Simulation summary

Task: estimate the HSE06+SOC result for hole carriers in BaMgF₄ in Cmc2₁ (remark: The holes are so heavy that they may hop rather than move in bands, which the calculation assumes).
Answer: largest ratio of power factor to scattering time at 300 K 15 ×10¹⁰ W/(m K² s), largest ratio of power factor to scattering time at 600 K 16 ×10¹⁰ W/(m K² s) and largest ratio of power factor to scattering time at 900 K 15 ×10¹⁰ W/(m K² s)

Task: estimate the EAM (force field) result for ordered TaW₀.₈Mo₀.₂ in P4/mmm (+1.5% [110] uniaxial strain).
Answer: average volume per atom 16.9 A^3/atom

Task: estimate the r2SCAN shifted to the HSE06 gap result for Ca3P4O13 in C2/c.
Answer: long-wavelength refractive index 1.63, optical dielectric constant 2.65, 589 nm refractive index 1.64, long-wavelength Δn 0.025, optical birefringence at 589 nm 0.026 and Abbe number (νd) 77

Task: estimate the r²SCAN result for Li10B14O25Cl2 in F23.
Answer: ωLO,max 1425 cm⁻¹

Task: estimate the r2SCAN shifted to the HSE06 gap result for Gd₃GaO₆ in Cmc2₁.
Answer: index of refraction for a-polarized light (589 nm) 1.98, real part of the refractive index for E ∥ b at 589 nm 1.98 and refractive index n in the crystallographic c direction at λ = 589 nm 2.01

In the lab, CeNiC2 (Amm2) shows an ordered moment of 0.25 μB (orthorhombic CeNiC2 type, for Ce, neutron diffraction).
Task: estimate the revTPSS result for CeNiC₂ in Amm2.
Answer: spin moment of cerium 0.46 Bohr magnetons

Task: estimate the r2SCAN+rVV10 result for Zr₂AtCl₅ in Amm2.
Answer: electron effective mass mn* (density of states) 3.3 m₀, effective density of states at the conduction band edge at 300 K 1.5e+20 cm^-3, ΔE to next CB 0.13 eV, effective hole mass 0.22 m₀, hole DOS effective mass 2.3 m₀ and valence-band effective DOS at 300 K 8.5e+19 cm^-3

Q: What does r²SCAN give for Sc₃Zr₄Al in Immm?
A: The bulk modulus B is 79 GPa.

Task: estimate the r²SCAN result for SrEuAl₃O₇ in Cmm2.
Answer: valence-band effective DOS at 300 K 7.5e+20 cm^-3, E(VB) − E(VB−1) in the spin channel of the valence-band maximum 0.00 eV and energy spacing ΔE between the α- and β-spin valence-band tops 0.30 eV

Q: What does TASK give for NaTlSeS₂ in Cc?
A: The electron effective mass is 0.63 m₀.

Task: estimate the r²SCAN result for Ti2RhAuAl2 in P-6m2.
Answer: zz component of the Ti electric-field-gradient tensor in its principal axis system -3.62 ×10²¹ V/m², η of the EFG at Ti 0.02, Ti quadrupolar coupling constant CQ (absolute value) 21.6 MHz, highest-frequency Ti NQR line 4.64 MHz, zz component of the Rh electric-field-gradient tensor in its principal axis system 7.51 ×10²¹ V/m² and η of the EFG at Rh 0.04

As measured, Ti2N (P42/mnm) has a formation enthalpy of -397.4 kJ/mol (handbook value quoted as experimental).
Task: estimate the r2SCAN+rVV10 result for ε-Ti₂N.
Answer: formation energy per atom -1.51 eV per atom